Within r²SCAN, NaMgH3 (Pnma) is found to have a formation energy of -0.27 eV per atom. In the lab, it shows a formation enthalpy of -145 kJ/mol (from hydrogen's equilibrium pressures).

Within r2SCAN with HSE06 band edges, potassium at the barium position (K_Ba) in pseudowollastonite-type BaGeO₃ (Wyckoff 4c, x = 0.25, y = 0.25, z = 0, in the chemical potential limit that most favors the defect) (remark: further charges may be stable) is found to have a formation energy with Fermi level at valence band top (charge 0) of 1.76 eV and a formation energy with Fermi level at valence band top (charge -1) of 3.29 eV.